TlLaTe2 (space group R-3m) by r²SCAN -> enthalpy of formation -1.35 eV per atom
Pt1 Sc2 Si2 (space group C2/m) by r²SCAN -> enthalpy of formation -1.09 eV per atom
Cs3 Cu2 I5 (space group Pnma) by optB88-vdW -> enthalpy of formation -1.08 eV per atom
telluronevskite (Bi3TeSe2) by r2SCAN+rVV10 -> enthalpy of formation -0.32 eV per atom
VGaFe2 (space group P4/mmm) by r2SCAN-L -> enthalpy of formation -0.17 eV per atom
C19H16CrO3Si (space group P-1) by r2SCAN+rVV10 -> enthalpy of formation -0.12 eV per atom
Ba1 F4 O1 Ti1 (space group C2/c) by r2SCANh -> enthalpy of formation -3.89 eV per atom
Ge1 P1 Y2 (space group Cmcm) by r²SCAN -> enthalpy of formation -1.42 eV per atom
Cd1 Na4 O3 (space group P2_1/c) by r2SCAN+rVV10 -> enthalpy of formation -1.36 eV per atom
As3 C1 Sc8 Se3 (space group R-3m) by r²SCAN -> enthalpy of formation -1.48 eV per atom
BaTl2Se4 (space group Cccm) by DFT-LDA (remark: doubtful: it includes the strain energy of another functional's geometry) -> enthalpy of formation -0.71 eV per atom
Fe1 Gd1 O3 (space group Pnma) by revPBE -> enthalpy of formation -2.24 eV per atom; vs experiment: formation enthalpy = -1360 kJ/mol (298.15 K, solid-state electrochemical cells and DSC)
Mo4 Pt1 Rh1 (space group F-43m) by HSE (remark: doubtful: it includes the strain energy of another functional's geometry) -> enthalpy of formation 0.17 eV per atom
Ba1 Ca3 Cl1 Sb1 Te2 (space group Immm) by GGA-PBEsol -> enthalpy of formation -1.60 eV per atom
Be4 Cu1 O5 (space group C2) by r2SCAN+U -> enthalpy of formation -2.47 eV per atom
Ba3 Bi1 Sn4 (space group I4/mcm) by r2SCAN+rVV10 -> enthalpy of formation -0.80 eV per atom
Lu3IrO (space group R-3c) by SevenNet-0 (machine-learned potential) -> enthalpy of formation -1.52 eV per atom
In1 O4 Sb1 (space group I4_1md) by r²SCAN -> enthalpy of formation -1.68 eV per atom
Fe2 Pb1 Sc6 (space group Immm) by r²SCAN -> enthalpy of formation -0.18 eV per atom
Al2 Ge1 Si1 Te6 (space group P-1) by r2SCAN+rVV10 -> enthalpy of formation -0.31 eV per atom
Al1 Hf4 (space group I4/m) by r²SCAN -> enthalpy of formation -0.14 eV per atom
Cs2 Mg1 Pb1 S2 Se2 (space group C2) by HSE -> enthalpy of formation -0.97 eV per atom
Ba2RhPd (space group P21/m) by r²SCAN -> enthalpy of formation -0.34 eV per atom
Pt3Se2 (space group R32) by SevenNet-l3i5 (machine-learned potential) -> enthalpy of formation -0.03 eV per atom
Bi2 In2 Se5 (space group P-3m1) by r2SCAN+rVV10 -> enthalpy of formation -0.48 eV per atom
Ga1 Mg2 Si1 (space group P2_1/m) by r²SCAN -> enthalpy of formation -0.12 eV per atom
Cs2ScInF6 (space group Fm-3m) by r²SCAN -> enthalpy of formation -3.30 eV per atom
IrPd3Sn4 (space group Pm) by r²SCAN -> enthalpy of formation -0.45 eV per atom
C5H10N2S5 (space group P-1) by r2SCAN+rVV10 -> enthalpy of formation -0.09 eV per atom
Cr4USe8 (space group R-3m) by r²SCAN -> enthalpy of formation -0.97 eV per atom
La4 Ni1 Pd1 Sn8 (space group Cm) by r²SCAN -> enthalpy of formation -0.77 eV per atom
Ba4 Ir1 Sr1 (space group C2/m) by r²SCAN -> enthalpy of formation -0.11 eV per atom